Calculated properties

According to r2SCAN+rVV10, RbLiSeCl6 (P312) has a V/N of 28.6 A^3/atom.

At the LDA level, monoclinic AlBiSe (P21/m) shows a V/N of 27.9 A^3/atom.

At the PBEsol level, rhombohedral Ni2AgAl4 (R3m) shows a V/N of 14.1 A^3/atom.

According to r2SCAN, tetragonal Sc2ZrZn3 (P4/mmm) has a V/N of 18.4 A^3/atom.

At the revTPSS level, cubic BaZrO3 (Pm-3m) shows a V/N of 14.9 A^3/atom. In the lab, it shows a volume of 14.73 Å³/atom (diffraction).

According to PBEsol, trigonal Ba2ZnF6 (P-3m1) has a V/N of 14.2 A^3/atom.

At the rigid-ion Morse (force field) level, orthorhombic Al4ZrTiO10 (Amm2) shows a V/N of 10.7 A^3/atom.

At the r2SCAN level, orthorhombic Ta2Nb5Fe (Pbam) shows a V/N of 17.2 A^3/atom.

According to r2SCAN, W2N3 (P63/mcm) has a V/N of 10.8 A^3/atom.

According to r2SCAN, tetragonal K2MgV2O7 (P42/mnm) has a V/N of 16.6 A^3/atom. Experimentally, it has a volume of 16.62 Å³/atom (diffraction).

According to r2SCAN, orthorhombic Rh2Cd5 (Pbam) has a V/N of 18.9 A^3/atom.

At the r2SCAN level, ZnMoO4 (C2/m) shows a V/N of 13.4 A^3/atom. When ZnMoO4 (P-1) is measured, the volume is 14.27 Å³/atom (diffraction).

According to PET-OMat-S+D3(BJ) (machine-learned potential), BiMoN3 (Pmc21) has a V/N of 13.9 A^3/atom.

At the HISS level, triclinic La5YMo2O12 (P1) (remark: not the ground state) shows a V/N of 15.9 A^3/atom.

At the r2SCAN level, half-Heusler TiPdSn shows a V/N of 19.6 A^3/atom.

According to r2SCAN, FeRhPdCu (F-43m) has a V/N of 13.2 A^3/atom.